DFT results

K2Nb5O9 (space group P4/mmm), double counting: following, bands: r2scan, kelvin: 600 | r2SCAN+DMFT at 600 K, paramagnetic | paramagnet's gap by DMFT: 0.0 eV | mass enhancement by DMFT: 1.12 | electronic heat capacity coefficient γ by DMFT, per formula unit: 10.3 mJ/(mol K²) | paramagnet's largest lasting local moment along one axis by DMFT: 0.13 μB | largest instantaneous local moment along one axis by DMFT: 1.54 μB
Ti5K2Se8 (space group Pm), double counting: fixed, bands: r2scan, kelvin: 600 | r2SCAN+DMFT at 600 K with a fixed double counting, paramagnetic | paramagnet's gap by DMFT: 0.0 eV | paramagnet's largest lasting local moment along one axis by DMFT: 0.82 μB | largest instantaneous local moment along one axis by DMFT: 1.65 μB
Ga4Co3Mn (space group P4/mmm) | PBEsol+DMFT at 600 K with a fixed double counting, paramagnetic | paramagnet's gap by DMFT: 0.0 eV | largest instantaneous local moment along one axis by DMFT: 3.01 μB | paramagnet's largest lasting local moment along one axis by DMFT: 2.58 μB
Mn5SiB2 (space group I4/mcm) | r2SCAN+DMFT at 600 K with a fixed double counting, paramagnetic | paramagnet's gap by DMFT: 0.0 eV | largest instantaneous local moment along one axis by DMFT: 2.23 μB | lasting local moment by DMFT: 1.28 μB; vs expt.: band gap 0 eV (metallic, no gap)
AlMn2Cr2 (space group R-3m), double counting: fixed, bands: pbesol, kelvin: 600 | PBEsol+DMFT at 600 K with a fixed double counting, paramagnetic | paramagnet's gap by DMFT: 0.0 eV | mass enhancement by DMFT: 3.28 | electronic heat capacity coefficient γ by DMFT, per formula unit: 32.0 mJ/(mol K²) | paramagnet's largest lasting local moment along one axis by DMFT: 1.93 μB | largest instantaneous local moment along one axis by DMFT: 2.77 μB
MnFe4N5 (space group I4/m) | r2SCAN+DMFT at 600 K, paramagnetic | paramagnet's gap by DMFT: 0.0 eV
FeTcTi2 (space group Fm-3m) | PBEsol+DMFT at 600 K with a fixed double counting, paramagnetic | paramagnet's gap by DMFT: 0.0 eV | mass enhancement by DMFT: 1.28 | electronic heat capacity coefficient γ by DMFT, per formula unit: 13.9 mJ/(mol K²) | largest instantaneous local moment along one axis by DMFT: 1.76 μB | paramagnet's largest lasting local moment along one axis by DMFT: 0.28 μB
PdFe3Sb4 (space group P6_3/mmc), double counting: fixed, kelvin: 600 | PBEsol+DMFT at 600 K with a fixed double counting, paramagnetic | paramagnet's gap by DMFT: 0.0 eV | mass enhancement by DMFT: 3.38 | electronic heat capacity coefficient γ by DMFT, per formula unit: 133.6 mJ/(mol K²) | paramagnet's largest lasting local moment along one axis by DMFT: 1.44 μB | largest instantaneous local moment along one axis by DMFT: 2.17 μB